| Crystal | Space group | System | observed | Functional | Remark | Result |
|---|---|---|---|---|---|---|
| C₆H₈IN₃O₂ | P1̄ | - | - | r2SCAN+rVV10 shifted to the HSE06 gap | - | n at 589 nm along the indicatrix axis 34° from the crystallographic c axis 1.59; n (λ = 589 nm, E at 23° to b) 1.98; RI at 589 nm (vibration direction 44° from a) 2.11 |
| hexagonal La2O3 | P-3m1 | Al on La's site next to Sr on La's site | - | HSE | - | trap level Et − Ev (0/−1) 0.84 eV; trap depth Ec − Et (0/−1) 4.47 eV |
| Heusler Fe₂VAl | - | - | - | r2SCAN with spin–orbit coupling | The undoped crystal's own electrons and holes change the coefficient by 10 μV/K or more up to 10¹⁹ per cm³ at 300 K, up to 10²⁰ at 600 K and up to 10²⁰ at 900 K, and the second set's often at heavier doping and lower temperature too. Those values, of which some even have their sign reversed, hang on the gap, and on giving electrons and holes the same relaxation time | 300 K conductivity-to-relaxation-time ratio (undoped) 0.17 ×10¹⁸ per Ω m s; 600 K conductivity-to-relaxation-time ratio (undoped) 1.9 ×10¹⁸ per Ω m s; 900 K conductivity-to-relaxation-time ratio (undoped) 5.4 ×10¹⁸ per Ω m s |
| Cs2Li2US4 | C2/m | - | - | r2SCAN+rVV10 | - | volume 25.9 Å³ per atom |
| Y₂CdGe₂ | P4/mbm | substitutional Hg on the Cd site, 1 in every 6 substituted | - | HSE | - | electronic density of states near the Fermi level (within about 0.4 eV) 0.239 states/eV per atom |
| Rh₂HfSi | Cmcm | - | - | r²SCAN | - | heat of formation -1.03 eV per atom |
| Na₂HgMnCl₆ | P2₁/c | - | - | r2SCAN+U | - | size of the Mn NMR quadrupolar coupling CQ 9.71 MHz; position of the highest-frequency peak in the manganese NQR spectrum 2.63 MHz |
| Cd₃ZnO₄ | Pmn2₁ | substitutional Au on the Cd site (site 1 of 2), 1 in every 12 substituted | - | GGA-PBEsol | doubtful: the moment doesn't fit the electron count, so bands are partly filled on this k-mesh | net magnetic moment of the simulation cell (spin only) 0.781 μB; maximum local spin moment 0.169 μB |
| CaMnTeO₆ | P312 | at a temperature of 300 K | - | r2SCAN+U | - | median heat-carrier speed in the most thermally conductive direction 2.9 km s⁻¹; median lifetime of the phonons responsible for heat conduction along the easiest heat-flow direction 13 ps |
| NiAsTe₄ | P2/m | - | - | r2SCAN+rVV10 | - | mean imaginary part of the interband dielectric function from 800 to 2500 nm 38 |
| H2Pb2Se2BrCl | Cm | - | - | HSEsol | - | theoretical Eg 2.37 eV |
| Ti₂TaNbRu₂Al₁₀ | I4/mmm | - | - | optB88-vdW | - | electronic density of states near the Fermi level (within about 0.4 eV) 0.660 states/eV per atom; mixing enthalpy with respect to P4/mmm TiTaRuAl₅ and P4/mmm TiNbRuAl₅ -0.220 meV/atom |
| HgIBr | Cmc2₁ | - | HgIBr (alloy, Cmc21): highest zone-centre phonon = 226 cm⁻¹ (Raman spectroscopy) | r2SCAN+rVV10 | without LO-TO splitting | highest-frequency Γ mode without LO–TO splitting 220 cm^-1 |
| Lu₁₅ScTi₇GeO₄₀ | P1 | - | - | r2SCANh | - | mass per unit volume 6.98 g/cc; energy above the convex hull of competing phases 82 meV/atom |
| Si₃Ge(112) [P4̄m2] [diamond structure (110)] covered by PbTe(100) [Fm3̄m], fit 2 | - | - | - | r2SCAN+rVV10 with HSE06 band edges | - | valence-band offset (PbTe minus Si₃Ge) -0.351 eV; conduction-band offset (PbTe minus Si₃Ge) -0.791 eV |
| Gd₂O₃ | R3̄c | - | Gd2O3 (Ia-3): volume = 15.70 Å³/atom (diffraction) | r²SCAN | - | volume 15.3 Å³ per atom |
| NiIr2Zn4 | I4/mmm | - | - | r²SCAN | - | optical absorption per unit volume of a small spherical particle in water between 400 and 700 nm 19 μm²/μm³; optical absorption per unit volume of a small spherical particle in water between 700 and 1350 nm 4.2 μm²/μm³ |
| Ag₂HgGeTe₄ | I4̄2m | in the unit cell of Ag₂HgSnTe₄ | - | r²SCAN | without LO-TO splitting | highest-frequency Γ mode without LO–TO splitting 205 cm^-1 |
| RbLiSO₃·2H₂O | Cm | - | - | r²SCAN | - | number of electrons in occupied 2p states per O atom 5.0; centroid of the occupied O 2p PDOS (E_VBM = 0) -3.79 eV |
| C12H17FN2O3 | P-1 | - | - | r2SCAN+rVV10 | - | DOS effective mass md* of the conduction band 4.4 m0; NC (300 K) 2.4e+20 cm^-3; energy separation to the next conduction band 0.43 eV; hole eff. mass 8.1 m0; mdh* 6.8 m0; effective density of states for holes at T = 300 K 4.5e+20 cm^-3 |
| HfZr3O | Pm-3m | - | - | MACE-MPA-0 (machine-learned potential) | - | lowest optical phonon frequency at Γ (imaginary shown as negative) 71.25 cm^-1 |
| Hf₃Ta₄TiSi₄ | Amm2 | ε_biax = +1% in the (001) plane | - | GGA-PBEsol | - | theoretical Eg 0.00 eV |
| MgYAu4Zn2 | R-3m | (11-20) surface, 9.0 Å film | - | r²SCAN | - | electronic density of states near the Fermi level (within about 0.2 eV) 0.432 states/eV per atom |
| Sr₂Ti₃O₈ | C2/m | interstitial H atom, growth conditions giving the lowest defect formation energy | - | r2SCAN with HSE06 band edges | - | defect formation energy at mid-gap -0.01 eV |
| Zr₃Te₄ | C2/m | - | - | r2SCAN+rVV10 | - | bulk modulus B 65 GPa |
| Pt5Au3 | Pmmm | - | - | r²SCAN | - | number of electrons in occupied 5d states per Pt atom 9.0; platinum 5d band centre (filled states only, Fermi level at zero) -2.86 eV; number of electrons in occupied 5d states per Au atom 9.7; gold 5d band centre (filled states only, Fermi level at zero) -4.26 eV |
| CaPtGa | Pnma | - | - | r²SCAN | - | net magnetization 0.00 Bohr magnetons per atom |
| Au2HfS3 | P21/m | - | - | r2SCAN+rVV10 | - | net magnetization 0.00 Bohr magnetons per atom |
| V₅Sn | Cmmm | - | - | r²SCAN | - | principal component of the electric field gradient at the tin site 9.55 ×10²¹ V/m²; asymmetry parameter η of the Sn EFG tensor 0.79 |
| cotunnite HfO₂ | Pnma | Hf vacancy defect | - | r2SCAN with HSE06 band edges | - | trap level Et − Ev (−3/−4) 2.08 eV; trap depth Ec − Et (−3/−4) 2.89 eV |
| Cs₂AgAsSe₄ | P1̄ | - | - | r2SCAN+rVV10 | - | number of electrons in occupied 4p states per As atom 2.9; number of electrons in occupied 4p states per Se atom 4.7; centroid of the occupied Se 4p PDOS (E_VBM = 0) -1.87 eV |
| MgIrGe₂ | Cmcm | - | - | r²SCAN | - | C11 178 GPa; C12 84.8 GPa; C13 106 GPa; C22 226 GPa; C23 67.1 GPa; C33 207 GPa |